Simulation summary

Compound, Symmetry, System, Theory, Remark, Result, expt.
ordered Hg0.5Cd0.5Po (2 1 0) surface, Pnma, -, r2SCAN+rVV10, perhaps lowered by a distortion, surface formation energy 0.3 J/m^2, -
Bi1 Sb4 Y5, R-3m, -, r2SCAN+rVV10, -, worst-axis resistivity scaling figure of merit ρ0 × λ 76.3 ×10⁻¹⁶ Ω m², -
Ba2MnTeO6, Fm-3m, "(100) surface, ending in half a plane of Ba over O", r2SCAN+U, -, surface formation energy 1.2 J/m^2, -
Mg2 O3 Zn1, P-3m1, -, HSE06, -, computed minimum vertical gap between the valence and conduction bands 5.11 eV, -
Al1 Pt1 Zr1, P-62m, -, r2SCAN, -, interband contribution to ε2 at 3 eV 13; interband contribution to ε2 at 5 eV 9.6, -
SrSc3Zn2, P4/mmm, -, r2SCAN, -, electronic density of states near the Fermi level (within about 0.2 eV) 1.160 states/eV per atom; orientationally averaged unscreened plasma frequency 3.190 eV; intraband plasma energy for polarisation parallel to the basal plane 3.333 eV; direction-averaged resistivity scaling figure of merit (ρ0λ) 14.25 10⁻¹⁶ Ω m²; basal-plane resistivity scaling figure of merit (ρ0λ) 12.99 10⁻¹⁶ Ω m²; ρ0λ along c 17.69 10⁻¹⁶ Ω m², -
Hg1 Li1 Pt1 Ta1, F-43m, -, r2SCAN, -, effective mass of electrons 1.93 mₑ, -
Cd1 Ga1 Sb1 Se1, R3m, Ga-site Mn, r2SCAN+rVV10 with HSE06 band edges, -, ε(0/-1) − Ev 0.20 eV; Ec − ε(0/-1) 0.76 eV, -
SnSe2/HfS2 vdW heterojunction, -, -, r2SCAN+rVV10 with HSE06 band edges, this method failed a lab check: barrier for holes, valence band step from SnSe2 to HfS2 -0.358 eV, -
fcc Cs, -, -, r2SCAN, -, E_f 0.0 eV atom⁻¹, -
Co1 Cs1 Gd1 O3, Cmcm, -, r2SCAN+U, -, Cs 5p orbital occupancy per atom 5.9; VBM-referenced center of mass of the occupied Cs 5p partial DOS -8.42 eV; Gd 5d orbital occupancy per atom 1.3; VBM-referenced center of mass of the occupied Gd 5d partial DOS -3.29 eV; Gd 4f orbital occupancy per atom 7.1; VBM-referenced center of mass of the occupied Gd 4f partial DOS -3.08 eV, -
Cu1 Nb1 O3, C2/m, uniaxially strained by +3% along [100], SevenNet-0 (machine-learned potential), -, mean atomic volume 15 Å³ per atom, unstrained Cu1 Nb1 O3 (C2/m): volume = 13.54 Å³/atom (diffraction)
NaBaPuCl6, P-31c, -, r2SCAN+rVV10, -, Pu–Cl nearest-neighbor distance 2.72 Å; Na–Cl nearest-neighbor distance 2.76 Å; Ba–Cl nearest-neighbor distance 3.07 Å, -
Cl5 Cs1 Sr1 Zn1, C2/c, -, r2SCAN+rVV10, -, hole effective mass at 14 degrees from the direction perpendicular to the bc plane 3.9 mₑ; valence-band hole effective mass at an angle of 14° to c 7.2 mₑ; hole eff. mass (b direction) 7.8 mₑ, -
Ba2 Lu2 O5, P4/mmm, (001) in-plane biaxial strain of -1.5%, r2SCAN, -, a 4.243 Å; c lattice constant 8.451 Å; theoretical density 7.691 g/cm3; nearest-neighbor distance averaged over all atoms 2.288 Å; min. Ba–1NN distance 2.774 Å; longest Ba–X distance (X = first-shell neighbor) 3.232 Å, -
SrAg5(0001)/CaF2(111), -, -, r2SCAN+rVV10, -, minimum atom–atom distance between film and substrate 2.42 Å; interfacial dipole energy 0.91 eV, -